Calculated properties

hybrid DFT (HSE06) run on monoclinic ordered K1.5Na0.5PuO3 (C2/m, No. 12) finished: theoretical minimum direct band gap = 2.89 eV
DFT (r2SCAN) run on monoclinic Ca3P2F (C2/c, No. 15) finished: theoretical minimum direct band gap = 1.69 eV
hybrid DFT (HSE06) run on monoclinic Mg2Ge3O8 (C2/m, No. 12) finished: theoretical minimum direct band gap = 5.60 eV, bandgap calculated with spin–orbit coupling (SOC) = 5.32 eV
DFT (r2SCAN) run on Cs3PrAc2O6 (C2/m) (remark: 4f levels left out) finished: theoretical minimum direct band gap = 2.92 eV, bandgap calculated with spin–orbit coupling (SOC) = 2.71 eV, theoretical smallest direct gap including spin–orbit coupling (SOC) = 2.71 eV
r2SCAN+rVV10 run on monoclinic C2H6N4S (C2/c, No. 15) finished: theoretical minimum direct band gap = 3.46 eV
hybrid DFT (HSE06) run on orthorhombic strontium gallate (SrGa2O4) (Ama2, No. 40) finished: theoretical minimum direct band gap = 4.52 eV, bandgap calculated with spin–orbit coupling (SOC) = 4.52 eV; vs experiment: SrGa2O4 (phase not stated): optical gap 4.7 eV (optical absorption)
hybrid DFT (HSE06) run on orthorhombic LiPtInO4 (Imma, No. 74) finished: theoretical minimum direct band gap = 3.39 eV, bandgap calculated with spin–orbit coupling (SOC) = 3.39 eV, theoretical smallest direct gap including spin–orbit coupling (SOC) = 3.39 eV
hybrid DFT (HSE06) run on monoclinic indium thiobromide (InSBr) (P2_1/c, No. 14) finished: theoretical minimum direct band gap = 3.22 eV, bandgap calculated with spin–orbit coupling (SOC) = 3.21 eV
B3LYP run on hexagonal yttrium monoaluminate (P6_3/mmc, No. 194) finished: theoretical minimum direct band gap = 6.07 eV
hybrid DFT (HSE06) run on AgCrSe2 (R-3m) finished: theoretical minimum direct band gap = 1.54 eV; vs experiment: AgCrSe2 (R3m): smallest direct gap 0.84 eV (film, 100 nm, optical absorption edge)
hybrid DFT (HSE06) run on Mg4GeS6 (Cc) finished: theoretical minimum direct band gap = 3.18 eV, bandgap calculated with spin–orbit coupling (SOC) = 3.18 eV
hybrid DFT (HSE06) run on triclinic La5NiRe3O16 (P-1, No. 2) finished: theoretical minimum direct band gap = 1.46 eV
hybrid DFT (HSE06) run on tetragonal Rb3CuF6 (I4/m, No. 87) finished: theoretical minimum direct band gap = 4.33 eV
GW (G0W0@r2SCAN) run on cubic Rb2LiDyBr6 (Fm-3m, No. 225) (remark: 4f levels left out) finished: theoretical minimum direct band gap = 6.94 eV, quasiparticle weight at the valence band maximum = 0.81, QP weight at the CBM = 0.86
hybrid DFT (HSE06) run on trigonal lithium silicofluoride (Li2SiF6) (P321, No. 150) finished: theoretical minimum direct band gap = 11.03 eV, bandgap calculated with spin–orbit coupling (SOC) = 11.03 eV
hybrid DFT (HSE06) run on RbSr2US5 (Immm) finished: theoretical minimum direct band gap = 2.09 eV
G0W0@r2SCAN, plus r2SCAN's shift by spin-orbit coupling run on tetragonal rutile tin(IV) oxide, geometry optimized with r2SCAN finished: theoretical minimum direct band gap = 3.31 eV; vs experiment: band gap 3.59 eV
hybrid DFT (HSE06) run on monoclinic Sr2BiPtO6 (C2/m, No. 12) finished: theoretical minimum direct band gap = 1.85 eV
hybrid DFT (HSE06) run on tetragonal LaBiO2I2 (P4mm, No. 99) finished: theoretical minimum direct band gap = 2.76 eV
hybrid DFT (HSE06) run on α-quartz-type aluminium orthophosphate finished: theoretical minimum direct band gap = 7.80 eV
TASK run on rhombohedral indium trifluoride (InF3) (R-3c, No. 167), geometry optimized with r2SCAN finished: theoretical minimum direct band gap = 6.85 eV; vs experiment: band gap 8.2 eV
hybrid DFT (HSE06) run on orthorhombic YInN2 (Pmma, No. 51) finished: theoretical minimum direct band gap = 1.46 eV, bandgap calculated with spin–orbit coupling (SOC) = 1.35 eV
G0W0@HSE06 run on LiGaO2 (Pna21), on the r2SCAN structure finished: theoretical minimum direct band gap = 6.69 eV; vs experiment: band gap 5.2 eV
r2SCAN+rVV10 run on monoclinic CsRb2AlS3 (C2/m, No. 12) finished: theoretical minimum direct band gap = 3.26 eV
hybrid DFT (HSE06) run on C18H16BNO4 (Cc) finished: theoretical minimum direct band gap = 3.15 eV, bandgap calculated with spin–orbit coupling (SOC) = 3.15 eV
hybrid DFT (HSE06) run on CaTa2O6 (Pnma) finished: theoretical minimum direct band gap = 5.16 eV
hybrid DFT (HSE06) run on monoclinic ordered OsAs1.5P0.5 (Pm, No. 6) finished: theoretical minimum direct band gap = 1.63 eV, bandgap calculated with spin–orbit coupling (SOC) = 1.10 eV, theoretical smallest direct gap including spin–orbit coupling (SOC) = 1.50 eV
r2SCAN+rVV10 run on trigonal NaLuTe2 (P-3m1, No. 164) finished: theoretical minimum direct band gap = 2.38 eV, bandgap calculated with spin–orbit coupling (SOC) = 1.21 eV
hybrid DFT (HSE06) run on RuAsP (P2/m) finished: theoretical minimum direct band gap = 1.52 eV, bandgap calculated with spin–orbit coupling (SOC) = 0.69 eV; vs experiment: RuAsP (phase not stated): optical gap 0.8 eV (298 K, approximate, sintered powder, diffuse reflectance)
hybrid DFT (HSE06) run on trigonal Pa(SO4)2F (P-3m1, No. 164) finished: theoretical minimum direct band gap = 3.62 eV, bandgap calculated with spin–orbit coupling (SOC) = 3.47 eV, theoretical smallest direct gap including spin–orbit coupling (SOC) = 3.47 eV
hybrid DFT (HSE06) run on CuAu-ordered Ga0.5Al0.5As (P-4m2, No. 115) finished: theoretical minimum direct band gap = 1.97 eV
hybrid DFT (HSE06) run on orthorhombic neodymium scandium oxide (NdScO3) (Pnma, No. 62) (remark: 4f levels left out) finished: theoretical minimum direct band gap = 6.15 eV; vs experiment: NdScO3 (Pnma): optical gap 5.52 eV (extrapolated as a direct edge, at an unstated temperature, by spectroscopic ellipsometry, on a film)